Simulation summary

Formula & Space group & Case & Method & Result & expt. \\
\hline
Ta-Cu-Al compound Ta$_{2}$CuAl & P4/mmm, #123 & - & DFT (r2SCAN) & lowest optical-branch frequency at the BZ center (negative for an imaginary mode) 95.34 cm⁻¹ & - \\
Pd2AgSn & Fm-3m & - & DFT (r2SCAN) & bulk modulus B$_{0}$ 144 GPa & - \\
ordered Cs$_{0.5}$K$_{0.5}$NiF$_{3}$ & P4/mmm, #123 & - & DFT (r2SCAN) & E$_{form}$ -2.59 eV per atom & - \\
Ta3Os & Pm-3n & - & PBEsol, Reuss's bound at 300 K & Reuss-averaged bulk modulus at 300 K (PBEsol) 260 GPa & - \\
Li2HfN2 & P42/nnm & - & DFT (r2SCAN) & mean atomic volume 11.0 Å3/atom & - \\
antifluorite K$_{2}$Te & - & external pressure of 3 GPa & DFT (PBEsol) & a-axis length 7.688 angstrom; crystal density 3.008 g cm⁻³; average nearest-neighbor distance ⟨d$_{NN}$⟩ 3.329 angstrom; shortest Te–X distance (X in the first shell) 3.329 angstrom; maximum first-shell Te–neighbour separation r$_{max}$ 3.329 angstrom; ΔV/V$_{0}$ -13.83 % & K2Te (antifluorite, Fm-3m) at ambient pressure: a = 8.168 Å; K2Te (fluorite, Fm-3m) at ambient pressure: density = 2.51 g/cm³ (X-ray) \\
niobium tungsten oxide NbWO$_{4}$ & Cmmm, #65 & (100) surface plane, 14.0 Å thick film & DFT (PBEsol) & work function φ 4.85 eV & - \\
GaAs doped to 10^19.6 cm⁻³ with zinc and grown at 795 °C with the anion chemical potential a fraction 0.6 of the way from the anion-poor to the anion-rich limit & - & - & VASP (PBEsol with hybrid band edges) & log₁₀ of the solubility C$_{sol}$ in cm⁻³ 20.06; chemical-potential supersaturation -0.188 eV & - \\
ordered Cs$_{0.25}$Na$_{0.75}$F & Pm$\bar{3}$m, #221 & - & DFT (PBEsol) & calculated band gap E$_{g}$ 3.57 eV & - \\
ordered Li$_{4}$Sn$_{0.5}$Si$_{0.5}$ & R$\bar{3}$m, #166 & - & the RPA on formation and cohesion (on PBEsol's orbitals) & RPA cohesive energy 2.21 eV per atom & - \\
rock salt AsSc & - & under biaxial strain of -2% in the (001) plane & PET-OMAD-S (machine-learned potential) & mean atomic volume 19.1 Å3/atom & unstrained AsSc (Fm-3m): volume = 20.39 Å³/atom (diffraction) \\
Ru-Cu-Al compound Ru$_{2}$CuAl & I$\bar{4}$m2, #119 & - & DFT-LDA & mean atomic volume 12.8 Å3/atom & - \\
potassium yttrium oxide KYO$_{2}$ & R$\bar{3}$m, #166 & temperature: 300, grain: 20 & Boltzmann equation in PET-MAD, on a structure that the potential relaxed and DFT didn't & relative weight of the Wigner coherence term in κ$_{lat}$ at 300 K (BTE with an ML interatomic potential) 3 %; MLIP-BTE ratio of four-phonon to total scattering for heat-conducting modes at T = 300 K 13 %; phonon mean-free-path at a normalised accumulated thermal conductivity of 0.5 at 300 K (Peierls–Boltzmann equation, ML interatomic potential) 12.2 nm; average lattice thermal conductivity at 300 K for a grain size of 20 nm (BTE, machine-learning potential) 3.96 W m⁻¹ K⁻¹ & - \\
indium chloride InCl & Cmcm, #63 & - & r2SCAN+rVV10 & crystal density 4.43 g cm⁻³; formation energy with respect to competing phases 6 meV per atom; E$_{coh}$ 2.96 eV per atom & density = 4.18 g/cm³ (red, 298 K); InCl (P213): cohesive energy = 2.95 eV per atom \\
PaRu2In & Fm-3m & - & DFT (r2SCAN) & E$_{form}$ -0.43 eV per atom & - \\
GaAl3As4 & Cm & - & AM05 & calculated E$_{g}$^dir 1.389 eV & Ga0.25Al0.75As (alloy, F-43m): smallest direct gap = 2.42 eV (300 K, Schottky barrier photoresponse) \\